SnBi2SrS6 (10-11) (R3), terminated by half a layer of S over Sn, from the bulk band edges; HSE06; surface EA 4.57 eV
ullmannite-type IrSbS, S(i) migration, path: the easiest; HSE06 on a learned potential's paths; migration energy barrier 1.17 eV
GaScMgO4 (Imma); PET-OMAD-S (machine-learned potential) (remark: without LO-TO splitting); top zone-centre optical mode 683 cm^-1
La3SbO7 (Cmcm); r²SCAN; La root mean square displacement (1D RMSD) at 298 K 0.077 Å; Sb root mean square displacement (1D RMSD) at 298 K 0.056 Å; O root mean square displacement (1D RMSD) at 298 K 0.099 Å
CrMgSF5 (P-1); HSE06; ε_inf 2.96; refractive index 1.72; n_max − n_min 0.425; reflectance R (hν < Eg) 0.070; high-frequency polarizability α∞ 10.3 Å³ per formula unit
Y6RhS4 (Cmcm); r²SCAN; C44 36.3 GPa; C55 42.9 GPa; C66 65.7 GPa
MnBa2TeO6 (Fm-3m); r²SCAN+U; highest ν_NQR(O) 2.21 MHz
cadmoselite (cadmium(II) selenide), Zr dopant on a Cd site; DD-RSH-CAM (remark: further charges may be stable); zero-phonon energy for hole capture at a centre of charge +1 1.75 eV; Franck–Condon relaxation energy on hole trapping by the +1 charge state 0.37 eV; mean energy of the phonons coupled to hole capture by a centre of charge +1 24 meV; Huang–Rhys factor (lower bound) for hole capture in the +1 charge state 15.3; classical barrier for nonradiative hole capture in charge state +1 1.27 eV; PL peak position for radiative hole capture by the +1 charge state 1.38 eV
VCeAsO (P4/nmm); r²SCAN; electric field gradient Vzz at V 1.52 ×10²¹ V/m²; V quadrupolar asymmetry parameter ηQ 0.62; abs(CQ) for V 1.92 MHz; highest ν_NQR(V) 0.394 MHz; electric field gradient Vzz at As -3.08 ×10²¹ V/m²; As quadrupolar asymmetry parameter ηQ 0.36
Ba2ScF8 (C2/m); r²SCAN; abs(CQ) for Sc 57.2 MHz; highest ν_NQR(Sc) 12.2 MHz
takedaite (tricalcium borate); an estimate of Ce³⁺'s light (r²SCAN+U ΔSCF and a learned potential's force constants); predicted Stokes shift ΔS of the Ce³⁺ activator 0.24 eV; estimated FWHM of each of the two Ce³⁺ emission bands at 300 K 200 meV
Pd2LuSi (Pnma); r²SCAN; G 57.9 GPa; Young modulus 153 GPa; Poisson's coefficient ν 0.32; ρ_calc 10.2 g cm⁻³; inverse volume compressibility 144 GPa; A^U 0.17